Calculations on GaRhSe3 [P21/m] with HSE06 yield a calculated E_gap of 1.44 eV.
Calculations on Mg₂As [I4/mmm, No. 139] with r²SCAN yield a calculated E_gap of 0.00 eV.
With HSE06, we obtain for AlAgPdHf [F4̄3m, No. 216] a calculated E_gap of 0.00 eV.
With HSE06, we obtain for ordered Mg₀.₈Zn₀.₂S₀.₄Se₀.₆ [Imm2, No. 44] (biaxially strained by +1.5% in the (001) plane) a calculated E_gap of 3.58 eV.
With HSE06, we obtain for Sn₃Cu₂Ag₂Pd₅ [Imm2, No. 44] (+2.4% [001] uniaxial strain) a calculated E_gap of 0.00 eV.
Calculations on Ni₈MoV [P4/m, No. 83] (+1.6% [100] uniaxial strain) with r²SCAN yield a calculated E_gap of 0.00 eV.
Calculations on K2SrSnTe4 [P21212] with HSE06 yield a calculated E_gap of 1.58 eV.
Calculations on Sc5PSe4 [I4/m] (at 4 GPa) with r²SCAN yield a calculated E_gap of 0.00 eV.
Measurements on unstrained ZnTe (F-43m) find a band gap of 2.3 eV (bulk). With HSE06, we obtain for zinc-blende ZnTe (strained +3% in shear between [110] and [001]) a calculated E_gap of 2.12 eV.
Calculations on V₂Sc₂O₇ [C2/m, No. 12] (antiferromagnetic order between adjacent (110) planes) with HSE06 yield a calculated E_gap of 2.48 eV.
Calculations on Hf₄VS₄Se₆ [P3m1, No. 156] with PBEsol+DMFT yield a calculated E_gap of 0.00 eV.
Experimentally, CaZnOS (P63mc) has a band gap of 3.7 eV (experimental value quoted from Sambrook et al. 2007). With HSE06, we obtain for CaZnOS [P63mc] a calculated E_gap of 3.96 eV.